Simulation summary

CsP2S7V (space group C2) / HSE / lattice constant a: 8.629 Å / lattice constant b: 9.736 Å / lattice constant c: 7.153 Å; vs experiment: a = 8.601, b = 9.518, c = 6.729 Å (single crystal, 293 K, single-crystal X-ray diffraction, on the paper's own axes)
Sc2Co3Si (space group R-3m) / r²SCAN / field gradient Vzz (Sc): -0.38 ×10²¹ V/m² / field gradient's asymmetry (Sc): 0.00 / quadrupole coupling size (Sc): 2.01 MHz / highest NQR line (Sc): 0.430 MHz / field gradient Vzz (Co): 3.83 ×10²¹ V/m² / field gradient's asymmetry (Co): 0.49
Zr5Te6(11-20) (P-3m1) grown on Ba2ZnAs2(010) (Ibam) / r²SCAN+rVV10 / shortest distance across: 2.78 Å / interface dipole: 1.77 eV
Mn-Ni-Pt compound MnNi2Pt9 (space group P-3m1) / HSE (remark: doubtful) / energy of mixing from MnPt3 and NiPt3 in the Pm-3m structure: 8.697 meV/atom